We ran r2SCAN meta-GGA on V3Mn5Si16 (Fmmm) and found that its energy above competing phases is 35 meV/atom and its states at Fermi level is 0.14 per eV per atom. We ran r2SCAN+U on Tl2CoF6 (C2/m) and found that its states at Fermi level with spin-orbit coupling is 0.25 per eV per atom. When IrCuAl2 (Fm-3m) is calculated with r2SCAN meta-GGA, the phonon-limited resistivity at 300 K is 11.6 μΩ cm. In experiments on RbCuTeS3 (P21/c), the band gap is 1.95 eV. When RbCuTeS3 (Pmn2_1) is calculated with r2SCAN+rVV10, the calculated band gap is 1.22 eV. We ran r2SCAN+U+rVV10 on NaTl3Fe2Cl8 (C2) and found that its sizes of spin moments (with spin-orbit coupling, Fe) is 3.47 μB. When Cs3Au2I (Immm) is calculated with HSE06 hybrid DFT, the calculated smallest direct gap is 3.340 eV. We ran r2SCAN+rVV10 on Rb2NbBr4Cl2 (I4/mmm) and found that its formation energy is -1.70 eV per atom. When SrNiC2 (Amm2) is calculated with HSE06 with spin–orbit coupling, the undoped Seebeck coefficient (a, 300 K) is -608 μV/K, the undoped Seebeck coefficient (a, 600 K) is -417 μV/K, the undoped Seebeck coefficient (a, 900 K) is -353 μV/K, the undoped Seebeck coefficient (b, 300 K) is 202 μV/K, the undoped Seebeck coefficient (b, 600 K) is 93 μV/K and the undoped Seebeck coefficient (b, 900 K) is 55 μV/K.